Measured properties

NiC6O4N2H5 (P21212, Z = 4, 293 K, diffraction) by measurement -> conventional cell volume 801.2 Å³
Sr3Sc2O5Fe2As2 (32522 type, I4/mmm, 28 atoms per cell) by measurement -> conventional cell volume 445 Å³
NaSnH2C2O5F (P-1, 24 atoms per cell, 300 K, diffraction) by measurement -> conventional cell volume 308.5 Å³
HoVO4 (tetragonal zircon type, I41/amd, Z = 4, 300 K, powder XRD) by measurement -> conventional cell volume 319 Å³
MgDy (CsCl type, Pm-3m, 2 atoms per cell) by measurement -> conventional cell volume 54.18 Å³
Ba3BiCl3O3 (Pnma, 40 atoms per cell, diffraction) by measurement -> conventional cell volume 1022 Å³
PbBi4Te7 (kochkarite, P-3m1, Z = 1) by measurement -> conventional cell volume 405.3 Å³
LaAg (Pm-3m, 2 atoms per cell, diffraction) by measurement -> conventional cell volume 53.16 Å³
SiO2 (P43212, Z = 12, powder, 298 K, synchrotron X-ray diffraction) by measurement -> conventional cell volume 478.7 Å³
ScRuSi (orthorhombic Co2P-type (TiNiSi-type), Pnma, 12 atoms per cell, 300 K, powder XRD) by measurement -> conventional cell volume 191.2 Å³
HoB6 (cubic, CsCl type, Pm-3m, Z = 1) by measurement -> conventional cell volume 68.72 Å³
NaAg2 (Fd-3m, 24 atoms per cell, diffraction) by measurement -> conventional cell volume 497.4 Å³
C14H16AuS6 (P-1, Z = 1, 293 K, diffraction) by measurement -> conventional cell volume 440.3 Å³
RbCeS2 (α-NaFeO2 type, R-3m, hexagonal axes, 12 atoms per cell, X-ray diffraction) by measurement -> conventional cell volume 356 Å³
CaCd2P2 (P-3m1, 5 atoms per cell, diffraction) by measurement -> conventional cell volume 111.4 Å³
RbGeSbO5 (Pna21, Z = 8, diffraction) by measurement -> conventional cell volume 964.6 Å³
TbBi (Fm-3m, 8 atoms per cell, diffraction) by measurement -> conventional cell volume 247.7 Å³
Sc2PbS4 (Pnma, Z = 4, diffraction) by measurement -> conventional cell volume 599.2 Å³
MgSe (rock-salt, Fm-3m, Z = 4, 298 K) by measurement -> conventional cell volume 161.9 Å³
Ti2Cd (MoSi2 type, I4/mmm, 6 atoms per cell) by measurement -> conventional cell volume 110.2 Å³
RbNdS2 (R-3m, hexagonal axes, Z = 3) by measurement -> conventional cell volume 348.7 Å³
Sn2ClF3 (P212121, Z = 4, diffraction) by measurement -> conventional cell volume 489.3 Å³
CaAuAs (hexagonal, P63/mmc, Z = 2, powder XRD) by measurement -> conventional cell volume 131.8 Å³
Gd3Ga2 (I4/mcm, Z = 16, diffraction) by measurement -> conventional cell volume 2050 Å³